- Y6Pt2Sn [Immm]: r2SCAN V/N 27.0 Å³ per atom
- TiIrCu4 [F-43m]: PET-MAD-S 1.6 (machine-learned potential) V/N 12.5 Å³ per atom
- FeAuF6 [R-3]: MACE-MPA-0 (machine-learned potential) V/N 15.3 Å³ per atom
- CaAuAs [P-6m2], +4.5% uniaxial strain along [1-100]: r2SCAN+D3(BJ)-ATM+SOC V/N 22.6 Å³ per atom
- LaPd2Ga5 [Immm]: r2SCAN V/N 18.5 Å³ per atom
- KMnICl2 [P2_1/m]: r2SCAN+U+rVV10 V/N 31.8 Å³ per atom
- silicon(IV) sulfide (SiS2) [Pnnm]: HSE06 V/N 16.9 Å³ per atom [experiment: SiS2 (I-42d): volume 21.34 Å³/atom (diffraction)]
- wurtzite gallium monoarsenide: r2SCAN+rVV10 V/N 22.5 Å³ per atom [experiment: GaAs (F-43m): volume 22.59 Å³/atom (diffraction)]
- CuWO3F2 [P2_1/m], under an applied pressure of 8 GPa: r2SCAN V/N 11.8 Å³ per atom
- Cr2MnGe [I4/mmm]: r2SCAN V/N 13.8 Å³ per atom
- platinum (Pt) [R-3m], (0001) in-plane biaxial strain of +2%: MEAM (force field) V/N 15.3 Å³ per atom [experiment: unstrained Pt (Fm-3m): volume 15.08 Å³/atom (diffraction)]
- NdCo2AsN [Cmcm]: r2SCAN V/N 14.1 Å³ per atom
- Zr2VCr [R-3m]: MACE-MPA-0 (machine-learned potential) V/N 18.0 Å³ per atom
- LaGdO3 [Ia-3], configurationally random alloy: r2SCAN V/N 17.0 Å³ per atom
- SrCaAg2Ga2 [P-3m1]: r2SCAN+SOC V/N 23.9 Å³ per atom
- TaCuGa2 [P4/mmm]: LDA V/N 14.0 Å³ per atom
- NbNF2 [Pbca]: r2SCAN+rVV10 V/N 11.8 Å³ per atom
- Ru3Pt [R-3m]: r2SCAN V/N 14.0 Å³ per atom
- Ac2Lu2Te3S3 [Cm]: PET-MAD-S 1.6 (machine-learned potential) V/N 29.6 Å³ per atom
- V9MoW [Cm], under an applied pressure of 4.5 GPa: PBEsol V/N 13.1 Å³ per atom
- double perovskite MgLa2GeO6, under an applied pressure of 20 GPa: r2SCAN V/N 10.7 Å³ per atom
- CaAg2Sb2 [Cmcm]: r2SCAN V/N 24.3 Å³ per atom
- YNbAl [P4/nmm]: r2SCAN V/N 22.8 Å³ per atom
- Tl2Pb3NpSe6 [C2/m]: r2SCAN+rVV10 V/N 29.6 Å³ per atom
- Al3In2N5 [Immm]: SevenNet-0 (machine-learned potential) V/N 10.6 Å³ per atom
- Sn3BN3 [P63/m]: r2SCAN V/N 17.2 Å³ per atom
- Ge3Si3C2 [Pm]: PBEsol V/N 16.1 Å³ per atom
- t-sodium tetrathiophosphate: r2SCANh V/N 21.3 Å³ per atom [experiment: volume 21.44 Å³/atom (300 K, diffraction)]
- Ti3NbIn2 [P4/mmm]: r2SCAN V/N 18.6 Å³ per atom
- C6H12N2O8S3Zn [P2_1]: r2SCAN+rVV10 V/N 9.8 Å³ per atom [experiment: volume 10.40 Å³/atom (291 K, diffraction)]
- BaSr2CaZn [P4/mmm]: r2SCAN V/N 48.4 Å³ per atom
- D022 niobium trialuminide [I4/mmm]: r2SCAN V/N 15.8 Å³ per atom